First-principles data

| compound | space group | system | experiment | theory | result |
|---|---|---|---|---|---|
| CaZrNi2Si2 | P-3m1 | - | - | r2SCAN | V/N 17.1 Å³ per atom |
| alpha-GeTe | R3m, no. 160 | - | GeTe (Fm-3m): volume = 26.81 Å³/atom (diffraction) | MACE-MPA-0 (machine-learned potential) | V/N 28.6 Å³ per atom |
| 2H-AgGaO2 | - | electrons as charge carriers | - | HSE06 + SOC | Seebeck coefficient (1e+18 cm⁻³ doping, 300 K) -370 μV/K; Seebeck coefficient (1e+19 cm⁻³ doping, 300 K) -183 μV/K; Seebeck coefficient (1e+20 cm⁻³ doping, 300 K) -55 μV/K |
| Sc3GaO6 | Cmc2_1, no. 36 | - | - | r2SCAN | elastic shear modulus 74 GPa; modulus of elasticity 194 GPa |
| ordered Hg0.5Cd0.5Te | Pmn2_1, no. 31 | - | - | GW (G0W0 from r2SCAN) | calculated energy gap 0.67 eV |
| C12H8N4O | Fdd2 | - | - | r2SCAN+rVV10 | 11 component of the elastic stiffness tensor in Voigt notation 14.7 GPa; 12 component of the elastic stiffness tensor in Voigt notation 10.0 GPa; 13 component of the elastic stiffness tensor in Voigt notation 10.1 GPa; 22 component of the elastic stiffness tensor in Voigt notation 21.8 GPa; 23 component of the elastic stiffness tensor in Voigt notation 9.0 GPa; 33 component of the elastic stiffness tensor in Voigt notation 17.6 GPa |
| Co3Ga | I4/mmm, no. 139 | - | - | MS-PBEl | average DOS within approximately ±0.4 eV of the Fermi level 0.564 states/eV per atom; spin polarization near E_F -35.82 %; maximum spin magnetic moment on a single atom 1.563 μ_B |
| Na4Sb2O5 | P-1, no. 2 | - | - | r2SCAN | elastic shear modulus 24 GPa; modulus of elasticity 61 GPa |